Computed values

With r2SCAN meta-GGA, we obtain for the iridium telluride Ir2Te in P6_3/mmc a volume per atom of 19 A^3/atom.
In the lab, Co (Fm-3m) shows a volume of 11.13 Å³/atom (291 K, diffraction). Calculations on dhcp Co in P63/mmc with MS0 yield a volume per atom of 11 A^3/atom.
With SevenNet-l3i5 (machine-learned potential), we obtain for the ruthenium oxide Ru2O3 in C2/c a volume per atom of 11 A^3/atom.
With r2SCAN meta-GGA, we obtain for the niobium molybdenum carbide NbMoC in Fdd2 a volume per atom of 13 A^3/atom.
Calculations on Eu3Gd(PO4)4 in Cm with r2SCAN meta-GGA yield a volume per atom of 13 A^3/atom.
With r2SCAN meta-GGA, we obtain for Ag8Mg3Ga4WF28 in Pm a volume per atom of 13 A^3/atom.
Calculations on the strontium iridium aluminum silicide Sr2Ir2AlSi in P4mm (-1.5% equibiaxial strain in (001)) with DFT-LDA yield a volume per atom of 22 A^3/atom.
With PET-MAD-S 1.6 (machine-learned potential), we obtain for the indium aluminum selenide InAlSe2 in C2/c a volume per atom of 27 A^3/atom.
With r2SCAN meta-GGA, we obtain for Cd2SeO in P-4m2 a volume per atom of 22 A^3/atom.
When CaO (Fm-3m) is measured, the volume is 13.92 Å³/atom (300 K, diffraction). With HSE06 hybrid DFT, we obtain for the calcium oxide CaO in P6_3/mmc a volume per atom of 14 A^3/atom.
Experiment gives unstrained LiNbO3 (R-3) a volume of 11.26 Å³/atom (diffraction). With DFT (PBEsol), we obtain for ilmenite-type LiNbO3 in R-3 (+2% equibiaxial strain in (11-20)) a volume per atom of 11 A^3/atom.
Calculations on LaNiGe in I41md with PET-OMat-S (machine-learned potential) yield a volume per atom of 21 A^3/atom.
With r2SCAN-L, we obtain for In4N2PAs in P3m1 a volume per atom of 21 A^3/atom.
Calculations on Sc3Ti5P8 in R-3m with SOGGA yield a volume per atom of 16 A^3/atom.
Calculations on the cesium lithium neptunium bromide Cs2LiNpBr6 in Fm-3m with r2SCAN+rVV10 yield a volume per atom of 34 A^3/atom.
With r2SCAN+U+rVV10, we obtain for NiOBr in P4/nmm a volume per atom of 15 A^3/atom.
Calculations on In2P2Se3S5 in P2_1 with HSE06+D3 yield a volume per atom of 24 A^3/atom.
With r2SCAN meta-GGA, we obtain for intermetallic La4RhSn8 in Pmm2 a volume per atom of 29 A^3/atom.
Calculations on Sc6GeSe5 in C2/m with r2SCAN meta-GGA yield a volume per atom of 21 A^3/atom.
With PET-OMAD-S (machine-learned potential), we obtain for the tantalum molybdenum tin phosphide Ta3MoSnP3 in Amm2 a volume per atom of 16 A^3/atom.
Calculations on the titanium zirconium tungsten carbide Ti2Zr3WC3 in P3m1 with SOGGA yield a volume per atom of 15 A^3/atom.
Calculations on MgCu2GeTeSe3 in Cm with DFT (PBEsol) yield a volume per atom of 24 A^3/atom.
With r2SCAN meta-GGA, we obtain for HfTiPd2Ni2Al2 in Pmn2_1 (+2% equibiaxial strain in (001)) a volume per atom of 15 A^3/atom.
When Sr2CN2Cl2 (C2/m) is measured, the volume is 20.98 Å³/atom (diffraction). With N12, we obtain for Sr2CN2Cl2 in C2/m a volume per atom of 21 A^3/atom.
As measured, AuSn (P63/mmc) has a volume of 22.35 Å³/atom (diffraction). With BLYP, we obtain for δ-AuSn in P6_3/mmc a volume per atom of 26 A^3/atom.
Calculations on the zirconium titanium indium carbide ZrTi2InC in P4/mmm with r2SCAN+SOC yield a volume per atom of 16 A^3/atom.
With DFT (PBEsol), we obtain for the scandium gallium aluminum nitride ScGaAlN3 in Imm2 a volume per atom of 10 A^3/atom.
With r2SCAN+D3(BJ), we obtain for CdSnO2 in Pmm2 (at 8 GPa) a volume per atom of 15 A^3/atom.
With DFT (PBEsol), we obtain for Ba4Se3Te in I4/mmm a volume per atom of 37 A^3/atom.
Calculations on intermetallic Pd3InSn2 in P6_3/mmc with PET-OMAD-S (machine-learned potential) yield a volume per atom of 20 A^3/atom.
Measurements on CsIO3 (R3m) find a volume of 20.37 Å³/atom (296 K, diffraction). With vdW-DF3-opt2, we obtain for CsIO3 in R3m a volume per atom of 20 A^3/atom.
Calculations on Bi4Se3Te3 in R3m with GFN1-xTB (tight binding) yield a volume per atom of 28 A^3/atom.